Task: estimate the r²SCAN result for trigonal Tl₄V₂O₇ (P-3m1, #164).
Answer: enthalpy of formation -1.9 eV per atom

Q: What does r²SCAN+rVV10 with HSE06 band edges give for Im-3m W(100) on Fm-3m CaSe(100) (remark: this method failed a lab check: a barrier's change between two metals on one substrate)?
A: The electron barrier height is 0.389 eV and the hole barrier height is 2.46 eV.

Task: estimate the r²SCAN+rVV10 result for the Lu₂SiO₅ (10-1)/AgAlTe₂ (101) interface.
Answer: work of separation (WoS) 0.67 J m-2, minimum interfacial distance 1.77 Å and interfacial dipole -0.49 eV

Q: What does r²SCAN give for tetragonal AgGaSnTe₄ (I-4, #82)?
A: The powder SHG coefficient is 171 pm/V, the max. d_SHG (all polarizations parallel) is 233 pm/V and the Miller coefficient is 0.196 pm/V.

Q: What does r²SCAN give for Gd2S3-type Y2O3 (Pnma)?
A: The static k value is 25.
Measurements on Y2O3 (Ia-3) find a static permittivity of 15 (gate dielectric).

Task: estimate the r²SCAN+rVV10 result for trigonal CsLiCeBr₆ (P-31c, #163).
Answer: magnitude of the Br quadrupole coupling constant 57.8 MHz and highest Br NQR frequency 30.7 MHz

Q: What does DFT-LDA give for tetragonal MoRh₆Ga (P4/mmm, #123) (remark: doubtful: it includes the strain energy of another functional's geometry)?
A: The enthalpy of formation is -0.3 eV per atom.

Q: What does r²SCAN give for tetragonal UNiSb₂ (P4/nmm, #129)?
A: The volume is 22 Å3/atom.

Task: estimate the r²SCAN+rVV10 result for rhombohedral NaPbI₃ (R3c, #161).
Answer: principal component of the electric field gradient at the iodine site 24.0 ×10²¹ V/m², asymmetry parameter η of the I EFG tensor 0.48, magnitude of the I quadrupole coupling constant 399 MHz and highest I NQR frequency 115 MHz

Task: estimate the GGA-PBEsol result for Cu3VSe4 (I-42m).
Answer: enthalpy of formation -0.3 eV per atom

Q: What does r²SCAN and r²SCAN+rVV10 give for monoclinic BaSr₅Te₆ (C2/m, #12)?
A: The max. polar LO freq. is 164 1/cm.

Task: estimate the TPSS result for D019 WIr₃.
Answer: volume 14 Å3/atom
In experiments on it, the volume is 14.35 Å³/atom (diffraction).

Q: What does r²SCAN give for hexagonal Zr₁₀Sn₃Bi₃ (P-62m, #189)?
A: The imaginary part of the interband dielectric function at 3 eV is 11 and the imaginary part of the interband dielectric function at 5 eV is 12.

Q: What does r²SCAN+rVV10 give for monoclinic CuMg₂InSe₄ (Cm, #8) (for T = 300 K)?
A: The median mean free path (MFP) of heat-conducting phonons is 61 nm, the median v_g (heat carriers) is 1.8 km/s and the median heat-carrier lifetime is 29 ps.

Q: What does r²SCAN give for a TaSi₂/Si (100) stack, with interfacial Ga?
A: The interface energy E_int is 1.56 J m-2.

Task: estimate the r²SCAN+SOC result for orthorhombic MgZr₃Zn₂NiAl₂ (Amm2, #38).
Answer: volume 17 Å3/atom

Task: estimate the HSE06+D3(BJ) result for triclinic C₁₄H₁₂O₈S₄ (P-1, #2).
Answer: computed energy band gap 1.6 eV

Task: estimate the r²SCAN+rVV10 with HSE06 band edges result for a CoGa₃ (001)/hexagonal CdS (10-10) stack (remark: this method failed a lab check: a barrier's change between two metals on one substrate).
Answer: electron barrier height 0.136 eV and hole barrier height 2.05 eV

Task: estimate the r²SCAN with HSE06 band edges result for Al on Be's site in Be2SnSiAs4 (I-4) (site 2c at 0 0.5 0.25, in the growth that favours it most).
Answer: defect formation energy at mid-gap 0.36 eV

Q: What does r²SCAN with HSE06 band edges give for nitrogen replacing oxygen (N_{O}) in monoclinic Ga₄TiO₈ (C2/m, #12) (Wyck. 4i, x/a = 0.35, y/b = 0, z/c = 0.54)?
A: The (+1/0) donor level above the valence band is 1.21 eV, the (+1/0) donor level below the conduction band is 3.05 eV, the (0/-1) acceptor level above the valence band is 1.60 eV and the (0/-1) acceptor level below the conduction band is 2.66 eV.

Task: estimate the r²SCAN+D3(BJ) result for trigonal Cr₂S₃Se (P3m1, #156) (at p = 6 GPa).
Answer: volume change -9.574 %

Q: What does r²SCAN give for tetragonal TeO₃ (P4₂/nmc, #137)?
A: The mass per unit volume is 6.12 g/cm^3, the ΔE vs. competing phases is 31 meV per atom and the cohesive energy is 3.60 eV per atom.
As measured, TeO3 (R-3c) has a density of 5.1 g/cm³.

Q: What does r²SCAN+SOC give for tetragonal MgCdSi₂P₄ (I-4, #82)?
A: The undoped electrical conductivity over relaxation time at 900 K is 0.00018 ×10¹⁸ per Ω m s.

Q: What does r²SCAN give for monoclinic Sr₂TiSnO₆ (C2/m, #12)?
A: The static k value is 29.